| Formula | Symmetry | Theory | Result | observed |
|---|---|---|---|---|
| CrZn5 | Cmmm | r²SCAN | largest spin magnetic moment in an atom-centered sphere 3.37 Bohr magnetons | - |
| FeGeAsO | P4/nmm | r2SCAN+rVV10 | largest spin magnetic moment in an atom-centered sphere 3.38 Bohr magnetons | - |
| AgCrGeS₃ | Cmcm | r²SCAN | largest spin magnetic moment in an atom-centered sphere 2.71 Bohr magnetons; mean spin-splitting energy over the uppermost 1 eV of the occupied bands 0.042 eV; average spin splitting in the lowest 1 eV of unoccupied states 0.049 eV; relative energy of the lowest-lying non-altermagnetic spin structure (lowest altermagnet taken as zero) 1.2 meV per magnetic atom | - |
| CaAg₃F₆ | Cmmm | r²SCAN | largest spin magnetic moment in an atom-centered sphere 0.45 Bohr magnetons | - |
| Sr2MgNpO6 | P21/c | r2SCAN+U | largest spin magnetic moment in an atom-centered sphere 1.04 Bohr magnetons; mean spin-splitting energy over the uppermost 1 eV of the occupied bands 0.013 eV; average spin splitting in the lowest 1 eV of unoccupied states 0.004 eV; relative energy of the lowest-lying non-altermagnetic spin structure (lowest altermagnet taken as zero) -0.1 meV per magnetic atom | - |
| FeVO₄ | P-1 | r2SCAN+U+rVV10 | largest spin magnetic moment in an atom-centered sphere 3.95 Bohr magnetons | - |
| CeCu₂Si₂ | I4/mmm | r²SCAN | largest spin magnetic moment in an atom-centered sphere 0.80 Bohr magnetons | ordered moment 0.1 μB (for Ce, roughly, at a low temperature, by neutron diffraction, in crystals that order, where others only superconduct) |
| GdCuSb₂ | P4/nmm | r²SCAN | largest spin magnetic moment in an atom-centered sphere 7.09 Bohr magnetons | - |
| SrFeCoGe₂ | I-4m2 | r²SCAN | largest spin magnetic moment in an atom-centered sphere 2.56 Bohr magnetons | - |
| PtF₅ | C2/c | r2SCAN+rVV10 | largest spin magnetic moment in an atom-centered sphere 0.34 Bohr magnetons; relative energy of the lowest-lying non-altermagnetic spin structure (lowest altermagnet taken as zero) -3.5 meV per magnetic atom | - |
| HfTi₄In | Cmmm | r²SCAN | largest spin magnetic moment in an atom-centered sphere 0.63 Bohr magnetons | - |
| Li₂Cr(CO₃)(PO₄) | P2₁ | r2SCAN+U | largest spin magnetic moment in an atom-centered sphere 2.44 Bohr magnetons; relative energy of the lowest-lying non-altermagnetic spin structure (lowest altermagnet taken as zero) -0.7 meV per magnetic atom | - |
| FeAuSn2 | P-3m1 | r²SCAN | largest spin magnetic moment in an atom-centered sphere 2.64 Bohr magnetons | - |
| farringtonite-type MgCo₂(PO₄)₂ | - | r2SCAN+U | largest spin magnetic moment in an atom-centered sphere 2.56 Bohr magnetons; relative energy of the lowest-lying non-altermagnetic spin structure (lowest altermagnet taken as zero) -0.3 meV per magnetic atom | - |
| BaMnSe₂ | P2₁/c | r2SCAN+rVV10 | largest spin magnetic moment in an atom-centered sphere 4.18 Bohr magnetons; mean spin-splitting energy over the uppermost 1 eV of the occupied bands 0.033 eV; average spin splitting in the lowest 1 eV of unoccupied states 0.031 eV; relative energy of the lowest-lying non-altermagnetic spin structure (lowest altermagnet taken as zero) -0.1 meV per magnetic atom | - |
| Ti₃Cu₂Au | P4mm | r²SCAN | largest spin magnetic moment in an atom-centered sphere 0.49 Bohr magnetons | - |